compound; space group; case; observed; functional; remark; result
P6₃/mmc Mo₂GaC(0001)/Fm-3m SrO(100) interface; -; -; -; r2SCAN+rVV10; this method failed a lab check: work of separation; work of separation W_sep 1.10 J m⁻²
amorphous Si40La33Sc27 oxynitride with 22% N; -; -; -; a learned potential; -; "density (d) 4.423 g cm⁻³; atomic density 72.456 atoms/nm³; average cation coordination 5.578"
LaCoTeO₆; P312; -; -; r2SCAN+U; -; "abs(CQ) for O 5.80 MHz; highest pure quadrupole resonance frequency of oxygen 1.55 MHz"
Zr₂GaN; P6₃/mmc; -; -; r²SCAN; -; "modulus of elasticity in shear 99 GPa; Young's modulus E 244 GPa"
CH₄O₂N₂; P2₁2₁2₁; -; -; r2SCAN+rVV10; -; "mh* along c 3.1 m0; a-axis hole effective mass 3.7 m0; effective hole mass parallel to b 12 m0"
AlGeSe₃; P-31m; -; -; evGW0 from r2SCAN; -; evGW0 direct band gap 2.98 eV
Ba₄Pd₃Pt; Pmm2; -; -; r²SCAN; -; "stiffness matrix element C44 20.6 GPa; stiffness matrix element C55 15.3 GPa; stiffness matrix element C66 16.9 GPa"
GaAlP₂; P-4m2; magnesium substitutional on aluminum (Mg(Al)), in the growth regime where the defect forms most readily; -; r2SCAN with HSE06 band edges; -; "E_form at the VBM (q = 0) 1.72 eV; E_form at the VBM (q = -1) 1.78 eV"
PtPdAgSb; F-43m; -; -; vdW-DF3-opt2; -; "density of states N(E) averaged over approximately EF ± 0.2 eV 0.402 states/eV per atom; average electron speed at the Fermi level 7.120 10⁵ m/s"
GaAl₆P₄As₃; R3m; neutral aluminum on the arsenic site (Al(As)) (site 1 of 3), supercell of 42 atoms; -; r2SCAN+D3(BJ); -; "calculated maximum gap around the Fermi energy 0.446 eV; calculated HOMO-LUMO gap 0.000 eV"
HfCuIn; P6₃mc; -; -; HSE; -; "stiffness matrix element C33 162.1 GPa; stiffness matrix element C44 82.22 GPa; ν_VRH 0.243; longitudinal acoustic velocity (polycrystalline average) 4.365 km/s; transverse elastic wave velocity in the polycrystal 2.542 km/s; ΘD (elastic) 315.9 K"
Cu2MnSbS4; I-42m; -; -; GGA-PBEsol; -; "density of states N(E) averaged over approximately EF ± 0.4 eV 0.332 states/eV per atom; spin polarisation in the vicinity of the Fermi level 54.36 %; modulus of rigidity (Hill average) 7.25 GPa; VRH Young's modulus 21.04 GPa; stiffness matrix element C11 92.15 GPa; stiffness matrix element C12 71.10 GPa"
MgSb₂O₆; P-31m; -; MgSb2O6 (P42/mnm): optical gap 4.05 eV (the middle of three measurements from 3.86 to 4.3 eV, at an unstated temperature); MS-PBEl; -; calculated min. direct gap 2.767 eV
2H-TaSe₂; P6₃/mmc; -; TaSe2 (phase not stated): bulk modulus 44 GPa; r2SCAN+rVV10; -; "pressure dependence ∂νi/∂P of the highest-frequency vibration 3.1 cm-1/GPa; mode Grüneisen parameter of the highest-frequency phonon 0.42; lowest mode gamma of vibrations at 50 cm-1 or higher 0.19; K0 36 GPa"
HfZr2Pt9; P4/mmm; -; -; r²SCAN; -; "average QTAIM charge of Hf 2.01 e; average QTAIM charge of Zr 1.97 e; average QTAIM charge of Pt -0.66 e"
LiIO3; P63; -; -; r²SCAN; signs depend on the cell's orientation; "r33^el 2.83 pm/V; r51^el 2.32 pm/V; r13^el 2.01 pm/V; r41^el 0.00 pm/V"
a-Ge₈Se₉₂ (at.%); -; -; -; r2SCAN+rVV10; a learned potential made the glass; "mass per unit volume 4.194 g cm⁻³; elastic modulus 11.900 GPa; average CN 2.160; mean bond length ⟨d⟩ 2.365 angstrom; formation energy per atom 0.018 eV per atom"
Sr2Bi2O2Se3; C2/m; -; -; r²SCAN; -; "average QTAIM charge of Sr 1.59 e; average QTAIM charge of Bi 1.36 e; average QTAIM charge of O -1.34 e; average QTAIM charge of Se -1.07 e"
BaSrCu₂As₂; P-3m1; -; -; r²SCAN; -; "imaginary part of the interband dielectric function at 3 eV 9.8; imaginary part of the interband dielectric function at 5 eV 5.4"
Be₂GeSiAs₄; I-4; evaluated at temperature T = 300 K; -; r²SCAN; -; "phonon frequency below which 50% of the heat is carried 62 1/cm; phonon frequency below which 90% of the heat is carried 136 1/cm"
ZnIn₂SnAs₄; I-42m; holes; -; HSE06 + SOC; -; "absolute Seebeck coefficient S(T = 600 K) at doping level N = 1e+18 cm⁻³ 528 μV/K; absolute Seebeck coefficient S(T = 600 K) at doping level N = 1e+19 cm⁻³ 348 μV/K; absolute Seebeck coefficient S(T = 600 K) at doping level N = 1e+20 cm⁻³ 176 μV/K; absolute Seebeck coefficient S(T = 600 K) at doping level N = 1e+21 cm⁻³ 72 μV/K"
Mg₂Sc₂N₂SO; I4/mmm; -; -; PBEsol+D3(BJ)-ATM; doubtful; "average high-frequency dielectric constant 8.383; long-wavelength refractive index n∞ averaged over polarisation directions 2.895"
Sr₂In₇Ga; P-4m2; -; -; r²SCAN; -; crystal density 6.14 g cm⁻³
K₃AlAs₂; P-1; potassium self-interstitial (Kᵢ); -; r2SCAN+rVV10 with HSE06 band edges; -; "(+/0) thermodynamic transition level above the valence band edge 1.09 eV; (+/0) thermodynamic transition level below the conduction band edge 0.07 eV"